Simulation summary

DD-RSH-CAM gives interstitial Ti in TiSnO3 in P21/m a (3+/4+) thermodynamic transition level above the valence band edge of 1.43 eV and a (3+/4+) thermodynamic transition level below the conduction band edge of 2.28 eV. r2SCAN+rVV10 shifted to the HSE06 gap gives C36H26N8 in P-1 a refractive index in the long-wavelength limit of 1.95, an electronic contribution to the dielectric constant of 3.78, a n at 589 nm of 2.11, a long-wavelength Δn of 0.516, a double refraction for 589 nm light of 0.780 and a direct absorption onset at α = 1 μm⁻¹ of 2.78 eV. DFT-r2SCAN predicts that the (001) surface plane of YbCrO3 orthochromite (terminated by 2 O, with O beneath) has a γ_surf of 1.78 J/m². DFT-HSE06 predicts that ZrNbSi2 in P21/m has a V/N of 16.3 Å³/atom. r2SCAN+rVV10 with HSE06 band edges predicts that Pmmn Cu3Sn(021) on Pm-3m Na3OCl(100) (remark: this method failed a lab check: a barrier's change between two metals on one substrate) has an E_c − E_F at the interface of 0.416 eV and an E_F − E_v at the interface of 3.25 eV. DFT-r2SCAN gives Hf3Zr2Sb2 in C2/m a C_abs/V of a small sphere in water (400–700 nm) of 14 μm²/μm³ and a C_abs/V of a small sphere in water (700–1350 nm) of 5.4 μm²/μm³. SevenNet-l3i5 (machine-learned potential) gives SrRuIrSe6 in P312 a lowest zone-center optical phonon frequency (negative if imaginary) of -41.20 cm^-1. DFT-r2SCAN gives LaPd3Ga2 in P6/mmm an average partial charge on lanthanum by Bader partitioning of 1.59 e, an average partial charge on palladium by Bader partitioning of -0.71 e and an average partial charge on gallium by Bader partitioning of 0.27 e. r2SCAN+U gives Gd3FeO6 in Cmc21 a vibrational Helmholtz free energy at 50 K of 57 meV atom⁻¹, a vibrational Helmholtz free energy at 100 K of 55 meV atom⁻¹, a vibrational Helmholtz free energy at 200 K of 45 meV atom⁻¹, a vibrational Helmholtz free energy at 298 K of 26 meV atom⁻¹, a vibrational Helmholtz free energy at 600 K of -70 meV atom⁻¹ and a vibrational Helmholtz free energy at 1000 K of -254 meV atom⁻¹. B3PW91 gives K2TeBr6 in I4/m (in the unit cell of Rb2TeBr6) a theoretical E_gap of 3.37 eV. Experimentally, unstrained K2TeBr6 (P21/c) has an optical gap of 2.17 eV (optical). PET-OMAD-S (machine-learned potential) predicts that SrPtSbAs in P-1 has a bulk modulus B of 74 GPa. rev-vdW-DF2 gives N in Cmcm (at a pressure of 4.5 GPa) an electron band mass of 1.43 m0.